DFT results

At the r²SCAN level, Pa4Li3KS12 [Im-3] shows a Vzz at the K nucleus of 0.00 ×10²¹ V/m², a Vzz at the Li nucleus of 0.172 ×10²¹ V/m², an EFG asymmetry (Li) of 0.10, a magnitude of the Li quadrupole coupling constant of 0.167 MHz, a Li NQR frequency ν_NQR (highest line) of 0.083 MHz and a Vzz at the Pa nucleus of -1.51 ×10²¹ V/m².
According to r2SCAN with HSE06 band edges, Si_Al in AlGa3N4 [P-43m] (in the growth that favours it most) has a formation energy at the VBM for charge state +1 of -2.39 eV and a formation energy at the VBM for charge state 0 of 1.20 eV.
At the r²SCAN level, InGd3O6 [R-3] shows a r2SCAN BTE mean free path Λ50 at 50% thermal conductivity accumulation at 300 K of 116.4 nm, a four-phonon contribution to the total scattering rate of heat-carrying phonons at 300 K (BTE, r2SCAN) of 2.8 % and a lattice thermal conductivity enhancement on isotopic purification at 300 K (r2SCAN) of 0.6 %.
At the HSE06 level, Li2PoBr6 [P-31m] shows a theoretical band gap Eg of 3.5 eV.
According to r²SCAN, ZnRuHf6 [I4/mmm] has a hyperbolic bandwidth of 0.00 eV and an average interband ε₂ between 800 and 2500 nm of 49.
According to r²SCAN, the (110) surface of Γ phase (Zn9Fe4) has a work function Φ of 4.5 eV.
According to r2SCAN+U, Li3Ni(CO3)(PO4) [P21/m] has a hole effective mass along [010] of 7.5 mₑ, a hole mass mh at 16 degrees from [101] of 44 mₑ and a hole mass mh at 13 degrees from [10−1] of 49 mₑ.
According to r2SCAN + spin-orbit coupling, p-type carriers in Nb3HfO6 [R-3] (remark: The undoped crystal's own electrons and holes change the coefficient by 10 μV/K or more up to 10¹⁸ per cm³ at 900 K, and the second set's often at heavier doping and lower temperature too. Those values hang on the gap, and on giving electrons and holes the same relaxation time. r2SCAN usually makes a gap too narrow. HSE06 gives these bands a gap of 2.00 eV) has a thermopower at 300 K for a doping level of 1e+18 cm⁻³ of 631 μV K⁻¹, a thermopower at 300 K for a doping level of 1e+19 cm⁻³ of 434 μV K⁻¹, a thermopower at 300 K for a doping level of 1e+20 cm⁻³ of 240 μV K⁻¹ and a thermopower at 300 K for a doping level of 1e+21 cm⁻³ of 77 μV K⁻¹.
According to Meep, on r2SCAN with the gap of HSE06, WNa2O4 [Fd-3m] has an efficiency η of a metalens zone (λ = 532 nm) of 17.5 %.
At the r2SCAN+rVV10 level, PbIBr [Pnma] shows a maximum phonon frequency of 145 cm⁻¹, a zone-center wavenumber νLO of the highest longitudinal mode of 145 cm⁻¹, an average phonon frequency of 74 cm⁻¹, a TD derived from the average phonon frequency of 142 K, a largest gap in the phonon spectrum of 0 cm⁻¹ and a vibrational energy at 0 K of 13.8 meV/atom.
At the r2SCAN+rVV10 shifted to the HSE06 gap level, AuRb2O2 [I4/mmm] shows a n⊥c (λ = 589 nm) of 1.69 and a refractive index along the c axis at 589 nm of 2.78.
According to r²SCAN, Ni14CoAs [Amm2] has a Drude plasma frequency of 3.87 eV, a r.m.s. Fermi speed of 2.41 ×10⁵ m/s, a product of resistivity and mean free path of 10.5 ×10⁻¹⁶ Ω m², a ħω_p,min of 3.82 eV, a maximum plasma frequency of 3.94 eV and a resistivity × MFP along the best axis of 9.30 ×10⁻¹⁶ Ω m².
At the r²SCAN level, Cr3Si-type PtTi3 shows an average self-force constant of Ti of 127 N/m and an average self-force constant of Pt of 153 N/m.
According to r2SCAN+rVV10, V4HgTe8 [F-43m] has a density of states at the Fermi energy of 0.30 per eV per atom.
When AlF3 (R-3c) is measured, the bulk modulus is 53.06 GPa (powder, 295 K, diamond-anvil X-ray diffraction). When AlF3 (trigonal, R-3c) is measured, the density is 3.1 g/cm³. At the r²SCAN level, kappa-AlF3 shows a modulus of rigidity of 76.3 GPa, an E of 189 GPa, a ν of 0.24, a ρ of 2.94 g/cm^3, an inverse volume compressibility of 119 GPa and a universal elastic anisotropy (AU) of 0.61.
At the r²SCAN level, ScCuIn2 [I4/mmm] shows a phonon-limited resistivity at 300 K along the most conductive direction (r2SCAN, with any spin-orbit correction) of 11.46 μΩ cm.